Compound  Symmetry  System  lab value  Theory  Remark  Vacuum work function [eV]
La<sub>3</sub>Ag<sub>2</sub>Zn  -  film, in (110) orientation,, parent-cubic {110} orientation, with a thickness of about 11 Å  -  GGA-PBEsol  -  2.88
pyrite-type platinum diantimonide  Pa-3  (100) surface, Sb-terminated, with Pt beneath  -  r²SCAN  -  4.71
Ta3Sb  Pm-3n  (211) surface, ending in Ta over TaSb  -  r²SCAN  -  3.82
MgZn<sub>2</sub>  C2/c  (001) surface, thickness t = 4.8 Å  -  GGA-PBEsol  -  3.93
La<sub>2</sub>Zn<sub>5</sub>Al  Cmcm  (132) surface  -  r²SCAN+rVV10  -  3.50
La<sub>3</sub>Ge  P4<sub>2</sub>/n  (111) surface  -  GGA-PBEsol  -  2.84
TbAgAs<sub>2</sub>  Pnma  (001) surface, TbAgAs-terminated, with As beneath  -  r²SCAN  -  4.24
Ti<sub>5</sub>Ga<sub>3</sub>  P6<sub>3</sub>/mcm  (0001) surface, Ti<sub>3</sub>Ga<sub>3</sub>-terminated, with 2 Ti beneath  -  r²SCAN  -  4.36
niobium disulfide  -  vanadium at the Nb position in a sheet, 1-in-12 replacement  -  GGA-PBEsol  -  5.40
Zr<sub>4</sub>BN<sub>2</sub>  Cmcm  (023) surface  -  r²SCAN  -  3.65
Ti5NbPt2  P-4m2  (001) surface, ending in Ti over Ti2Pt  -  r²SCAN  -  3.41
Cr2GeC MAX phase  P63/mmc  (10-10) surface  -  GGA-PBEsol  -  4.36
TbAgGa<sub>2</sub>  Pnma  (101) surface  -  r²SCAN  -  3.63
dicobalt silicide  I4/mcm  (211) surface  -  r²SCAN  -  4.69
Au4Si  -  (110) film, about 8 Å thick, with Cd for the outermost Au  -  LDA  -  4.12
Ir<sub>4</sub>Zn<sub>5</sub>  -  film, in (110) orientation,, ~11 Å thick ({100} of the parent cubic lattice), outermost Zn replaced by Cd  -  HSE  -  4.77
B2 FeRh  Pm-3m  (211) surface  -  r²SCAN  -  4.28
SrAg<sub>2</sub>Ge<sub>2</sub>  I4/mmm  (101) surface, Sr-terminated, with Ag beneath  -  r²SCAN  -  1.96
SrCuCo2F8(100)  Cmmm  10.2 Å thick film  -  GGA-PBEsol  -  5.88
LaZn<sub>2</sub>AlGe  P4/nmm  (001) surface, La-terminated, with Ge beneath  -  r²SCAN  -  2.77
Ta<sub>2</sub>Mo<sub>16</sub>H<sub>3</sub>Te<sub>24</sub>  P-1  (010) surface  -  r²SCAN  -  4.97
Fe<sub>2</sub>PdAl<sub>3</sub>  P4/mmm  (100) surface, terminated by 3 Al, with Fe<sub>2</sub>Pd beneath  -  r²SCAN  -  3.42
TaMnFeSn  F-43m  (110) surface, 6.4 Å film  -  PBEsol+SOC  doubtful  4.53
L12 VCo<sub>3</sub>  -  (110) surface, terminated by half a plane of Co, with VCo beneath  -  r²SCAN  -  4.62
rhodium metal  Fm-3m  (111) surface  work function = 5.4 eV (fcc, (111) face)  r²SCAN  -  5.14
PdAu<sub>4</sub>Ag<sub>3</sub>  I4/mmm  (100) surface, thickness t = 10.1 Å  -  HSE  -  4.71
VMo2S4  C2/m  (001) surface, ending in Mo over S  -  r²SCAN  -  3.97
Pd<sub>4</sub>Cu<sub>5</sub>Al  P-1  (10-2) surface  -  r²SCAN  -  4.82
Sr<sub>2</sub>Sc<sub>2</sub>Bi<sub>2</sub>S  I4/mmm  (100) surface, thickness t = 7.3 Å  -  HSE  -  3.02
Y<sub>2</sub>ScZn  P4mm  (110) surface, thickness t = 12.1 Å  -  WC  -  2.40
Ti<sub>3</sub>RhPt<sub>2</sub>  -  film, in (110) orientation,, ~8 Å slab cut parallel to {110} of the tetragonal parent structure, with Au occupying the outermost Pt sites  -  optPBE-vdW  -  4.51
V<sub>2</sub>Pd<sub>2</sub>C  R-3m  (10-11) surface, thickness t = 7.3 Å  -  GGA-PBEsol  -  4.41